{"compound": "SrFeZn2H8", "space_group": "P-3m1", "method": "hybrid DFT (HSE06)", "calculated band gap [eV]": 3.47}
{"compound": "cubic TiNiSb (titanium nickel antimonide)", "space_group": "#216", "method": "DFT (PBEsol)", "bulk modulus [GPa]": 140}
{"compound": "tetragonal Cd2HgSeTe2", "space_group": "#119", "method": "DFT (PBEsol)", "volume [Å³/atom]": 32.3}
{"compound": "tetragonal TiMoC (titanium molybdenum carbide)", "space_group": "#119", "method": "DFT (PBEsol)", "bulk modulus [GPa]": 212}
{"compound": "CaMn2N2", "space_group": "P-3m1", "method": "r2SCAN+rVV10", "calculated least direct gap [eV]": 0.50}
{"compound": "cubic intermetallic AgCuAl2", "space_group": "#225", "method": "PET-OMAD-S (machine-learned potential)", "volume [Å³/atom]": 14.6}
{"compound": "4H-Ge", "system": "+0.75% biaxial strain parallel to (10-10)", "method": "Tersoff (force field)", "remark": "without LO-TO splitting", "highest zone-center phonon frequency [cm-1]": 328, "experiment": "unstrained Ge (diamond, Fd-3m): highest zone-centre phonon = 300.7 cm⁻¹ (single crystal, 298 K, Raman scattering)"}
{"compound": "BaSrBiTaO6", "space_group": "P21", "method": "DFT (r2SCAN)", "mean electron effective mass [m_e]": 0.90}
{"compound": "tetragonal intermetallic AgZnIn4", "space_group": "#97", "method": "PBEsol, at 300 K with vibrations", "volume at 300 K with vibrations by PBEsol [Å³ per atom]": 22.14}
{"compound": "antiperovskite Ca3SnO", "method": "DFT (PBE)", "density [g/cm³]": 3.72, "energy above competing phases [meV/atom]": -53, "cohesive energy [eV/atom]": 4.03, "states at Fermi level [per eV per atom]": 0.01}
{"compound": "hexagonal MgPoO3", "space_group": "#173", "method": "DFT (r2SCAN)", "formation energy [eV/atom]": -1.79}
{"compound": "orthorhombic SrGeOSe2", "space_group": "#19", "method": "HSE06+D3", "calculated least direct gap [eV]": 3.42, "density [g/cm³]": 4.86, "energy above competing phases [meV/atom]": 81, "experiment": "band gap = 3.16 eV (UV-vis diffuse reflectance), density = 4.6 g/cm³ (orthorhombic, X-ray diffraction)"}